Simulation summary

[DFT-PBEsol] AgIrSi₂Zn₄ (P6̄m2): calculated band-gap energy = 0.00 eV
[hybrid DFT (HSE06)] barium zinc pyrophosphate (P1̄): calculated band-gap energy = 6.51 eV
[DFT-PBEsol] Ni10SeS7 (P1): calculated band-gap energy = 0.00 eV
[PBE0] Sr2FeCuO4 (C2/m): calculated band-gap energy = 3.34 eV
[DFT (r2SCAN)] Ti3Pd12Al (P4/mmm): calculated band-gap energy = 0.00 eV
[DFT (r2SCAN)] V2ZnN (P63/mmc): calculated band-gap energy = 0.00 eV
[hybrid DFT (HSE06)] CrO₂₄P₆W₃ (P1): calculated band-gap energy = 1.49 eV
[hybrid DFT (HSE06)] Al₂BeGaGeN₅ (Cmc2₁): calculated band-gap energy = 4.50 eV
[DFT (r2SCAN)] As₃BGa₄Sb₂ (R3m), (112̄0) slab, 4.0 Å slab: calculated band-gap energy = 1.54 eV
[hybrid DFT (HSE06)] Ba₃O₄₀Ti₂₀ (C2/m): calculated band-gap energy = 1.29 eV
[hybrid DFT (HSE06)] C₅H₂AgN₅ (Pna2₁): calculated band-gap energy = 3.16 eV
[hybrid DFT (HSE06)] AgHgS (C2/m): calculated band-gap energy = 1.94 eV
[HSE12] SrZn₄ (I4/mmm): calculated band-gap energy = 0.00 eV
[hybrid DFT (HSE06)] TaIrGe (P-62m): calculated band-gap energy = 0.00 eV; vs expt.: TaIrGe (cubic half-Heusler (LiAlSi-type), F-43m): band gap = 1.64 eV (ceramic, 300 K, UV-vis diffuse reflectance)
[hybrid DFT (HSE06)] lithium bicarbonate (P2₁): calculated band-gap energy = 7.90 eV
[DFT (r2SCAN)] AgGa₂Pd₂ (P4/mbm): calculated band-gap energy = 0.00 eV